DFT results

Task: estimate the r2SCAN result for FeNb₂B₂ (P4/mbm) (remark: metallic, and in good metals electrons carry most of the heat).
Answer: electronic thermal conductivity by Wiedemann Franz at 300 K (PBEsol) 20 W/(m K), bulk over shear modulus 1.46, longitudinal sound speed 7.87 km/s, transverse sound speed 4.71 km/s, mean sound speed 5.21 km/s, Debye temperature 688 K and minimum lattice thermal conductivity 1.9 W/(m K)

Q: What does r2SCAN give for Ru₂LaGeSi (I4mm) (remark: metallic, and in good metals electrons carry most of the heat)?
A: The electronic thermal conductivity by Wiedemann Franz at 300 K is 40 W/(m K), the bulk over shear modulus is 1.72, the longitudinal sound speed is 5.26 km/s, the transverse sound speed is 3.01 km/s, the mean sound speed is 3.35 km/s, the Debye temperature is 378 K and the minimum lattice thermal conductivity is 0.90 W/(m K).

Task: estimate the r2SCAN result for LaRh2B2C (I4/mmm) (remark: metallic, and in good metals electrons carry most of the heat).
Answer: electronic thermal conductivity by Wiedemann Franz at 300 K 46 W/(m K), bulk over shear modulus 3.18, longitudinal sound speed 5.89 km/s, transverse sound speed 2.77 km/s, mean sound speed 3.12 km/s, Debye temperature 395 K and minimum lattice thermal conductivity 1.2 W/(m K)

Q: What does r2SCAN give for PdRhLa₂ (Amm2) (remark: metallic, and in good metals electrons carry most of the heat)?
A: The electronic thermal conductivity by Wiedemann Franz at 300 K is 23 W/(m K), the bulk over shear modulus is 4.26, the longitudinal sound speed is 3.48 km/s, the transverse sound speed is 1.47 km/s, the mean sound speed is 1.66 km/s, the Debye temperature is 170 K and the minimum lattice thermal conductivity is 0.42 W/(m K).

Q: What does r2SCAN give for Pt₂YBa (P4/mmm) (remark: metallic, and in good metals electrons carry most of the heat)?
A: The electronic thermal conductivity by Wiedemann Franz at 300 K is 51 W/(m K), the bulk over shear modulus is 2.66, the longitudinal sound speed is 3.24 km/s, the transverse sound speed is 1.62 km/s, the mean sound speed is 1.82 km/s, the Debye temperature is 186 K and the minimum lattice thermal conductivity is 0.43 W/(m K).

Q: What does r2SCAN give for InZnLaCa (F-43m) (remark: metallic, and in good metals electrons carry most of the heat)?
A: The electronic thermal conductivity by Wiedemann Franz at 300 K is 24 W/(m K), the bulk over shear modulus is 1.60, the longitudinal sound speed is 3.94 km/s, the transverse sound speed is 2.30 km/s, the mean sound speed is 2.55 km/s, the Debye temperature is 251 K and the minimum lattice thermal conductivity is 0.52 W/(m K).

Task: estimate the r2SCAN result for LaCuGe (P-6m2) (remark: metallic, and in good metals electrons carry most of the heat).
Answer: electronic thermal conductivity by Wiedemann Franz at 300 K 9.9 W/(m K), bulk over shear modulus 1.84, longitudinal sound speed 4.55 km/s, transverse sound speed 2.55 km/s, mean sound speed 2.84 km/s, Debye temperature 302 K and minimum lattice thermal conductivity 0.68 W/(m K)
In experiments on LaCuGe (alloy, P6/mmm), the Debye temperature is 231 K (calorimetric, heat capacity below 10 K).

Q: What does r2SCAN give for Ni₇Zr₂ (C2/m) (remark: metallic, and in good metals electrons carry most of the heat)?
A: The electronic thermal conductivity by Wiedemann Franz at 300 K is 30 W/(m K), the bulk over shear modulus is 2.45, the longitudinal sound speed is 5.93 km/s, the transverse sound speed is 3.05 km/s, the mean sound speed is 3.42 km/s, the Debye temperature is 437 K and the minimum lattice thermal conductivity is 1.2 W/(m K).

Q: What does r2SCAN give for Pd₇Y (Fm-3m) (remark: metallic, and in good metals electrons carry most of the heat)?
A: The electronic thermal conductivity by Wiedemann Franz at 300 K is 64 W/(m K), the bulk over shear modulus is 3.32, the longitudinal sound speed is 4.52 km/s, the transverse sound speed is 2.09 km/s, the mean sound speed is 2.36 km/s, the Debye temperature is 279 K and the minimum lattice thermal conductivity is 0.76 W/(m K).

Task: estimate the r2SCAN result for Pd₅YTe (P4/mmm) (remark: metallic, and in good metals electrons carry most of the heat).
Answer: electronic thermal conductivity by Wiedemann Franz at 300 K 20 W/(m K), bulk over shear modulus 3.64, longitudinal sound speed 4.24 km/s, transverse sound speed 1.90 km/s, mean sound speed 2.15 km/s, Debye temperature 242 K and minimum lattice thermal conductivity 0.64 W/(m K)

Task: estimate the r2SCAN result for AlGa₂MgLa (I-4m2) (remark: metallic, and in good metals electrons carry most of the heat).
Answer: electronic thermal conductivity by Wiedemann Franz at 300 K 18 W/(m K), bulk over shear modulus 1.55, longitudinal sound speed 5.00 km/s, transverse sound speed 2.94 km/s, mean sound speed 3.26 km/s, Debye temperature 350 K and minimum lattice thermal conductivity 0.79 W/(m K)

Q: What does r2SCAN give for In₃GeO₆ (Cmc2₁) (T/K = 300) (remark: metallic, and in good metals electrons carry most of the heat; the lattice part leaves out scattering by electrons, so may be too high)?
A: The electronic thermal conductivity by Wiedemann Franz at 300 K is 23 W/(m K), the lattice thermal conductivity within one 100 nm grain (a) is 2.3 W/(m K), the lattice thermal conductivity within one 100 nm grain (b) is 2.0 W/(m K) and the lattice thermal conductivity within one 100 nm grain (c) is 3.1 W/(m K).